DFT results

FeMo3S4 in P-1, (001) surface, ending in Fe over S, from the bulk band edges; DFT-r2SCAN; E_vac − E_VBM 5.16 eV
Li2O in Fm-3m; r²SCANh; ΔH_f -1.99 eV atom⁻¹ [measured: formation enthalpy = -598 kJ/mol (298 K, Kubaschewski thermochemical tables)]